LaSc₂LuO₆ (No. 156) was studied in DFT-LDA, where its average volume per atom equals 12.2 A^3/atom.
When HfO2 (P21/c) is measured, the volume is 11.53 Å³/atom (diffraction). Within r2SCAN meta-GGA, o-hafnium oxide (No. 29) is found to have an average volume per atom of 11.1 A^3/atom.
Within HSE06 hybrid DFT, AgCu₂AsS₄ (No. 121) is found to have an average volume per atom of 19.8 A^3/atom.
Experiment gives KNbO3 (Amm2) at ambient pressure a volume of 12.94 Å³/atom (diffraction). Within DFT (PBEsol), orthorhombic potassium niobate (pressurized to 5 GPa) is found to have an average volume per atom of 12.4 A^3/atom.
Within HSE06 hybrid DFT, BeCu₂I₄ (No. 121) is found to have an average volume per atom of 30.5 A^3/atom.
C₁₁H₂₄Cl₆Ga₂Te₂ (No. 2) (pressurized to 1 GPa) was studied in r2SCAN+D3(BJ), where its average volume per atom equals 11.9 A^3/atom.
Within r2SCAN meta-GGA, TaMnPt₂ (No. 123) is found to have an average volume per atom of 15.1 A^3/atom.
Within r2SCAN meta-GGA, Ca₃YS₄ (No. 47) is found to have an average volume per atom of 22.4 A^3/atom.